Calculated properties

Formula, Symmetry, System, Functional, Result, lab value
Ag2IrO5, C2/c, -, r2SCAN, plasma frequency 2.55 eV; rms Fermi velocity 2.72 ×10⁵ m/s; resistivity times mean free path 22.5 ×10⁻¹⁶ Ω m²; lowest plasma frequency 1.02 eV; highest plasma frequency 3.20 eV; resistivity times mean free path along best axis 14.8 ×10⁻¹⁶ Ω m², -
V2FePt, P4/mmm, -, r2SCAN, resistivity times mean free path along worst axis 10.2 ×10⁻¹⁶ Ω m²; spin polarisation of current 15 %, -
delafossite CuInO2, R-3m, -, LDA, volume 13 Å³ per atom, volume 13.60 Å³/atom (diffraction)
ordered Hf0.5Zr0.5Mn2, F-43m, "uniaxial ε_[110] = +1%, ε⊥ = 0", TM, density of states within about 0.2 eV of the Fermi level 0.921 states/eV per atom; spin polarisation near the Fermi level 40.92 %; largest spin moment on one atom 1.105 μB, -
EuBr2, P-3m1, -, r2SCAN+rVV10, energy above hull 64 meV/atom; cohesive energy 4.05 eV/atom; density 4.89 g/cm³, EuBr2 (P4/n): density 5.44 g/cm³
MgPt2Ag, I4/mmm, -, r2SCAN, mean Bader charge (Mg) 1.64 e; mean Bader charge (Pt) -0.81 e; mean Bader charge (Ag) -0.02 e, -
ErTaO4, P2/c, -, r2SCAN shifted to the HSE06 gap, refractive index at 589 nm (at 15° from c) 2.02; refractive index at 589 nm (along b) 2.05; refractive index at 589 nm (at 21° from a) 2.14, -
La2Zn, Cmcm, -, r2SCAN, absorption of a small sphere in water (400 to 700 nm) 17 μm²/μm³; absorption of a small sphere in water (700 to 1350 nm) 4.0 μm²/μm³, -
ordered In0.5Al0.5Se, I4/mcm, at a temperature of 600 K, r2SCAN+rVV10, lattice thermal conductivity 1.3 W/(m K); isotopically pure lattice thermal conductivity 1.3 W/(m K); lattice thermal conductivity in 100 nm grains 1.2 W/(m K); lattice thermal diffusivity 0.81 mm²/s; isochoric heat capacity 1.62 MJ/(m³ K); heat capacity weighted anharmonic linewidth percent of frequency 7.7, -
Zr4CP2N, P-3m1, -, r2SCAN, permittivity at 633 nm (ε1) 3.3; permittivity at 633 nm (ε2) 16, -
SiO2, R-3m, (0001) surface plane, r2SCAN, surface ionization energy 8.4 eV, SiO2 (amorphous): surface ionisation energy 9.4 eV
BiSe, Cmcm, -, r2SCAN+D4, energy of formation -0.2 eV per atom, "BiSe (P-3m1): formation enthalpy -44 kJ/mol (298.15 K, solution calorimetry)"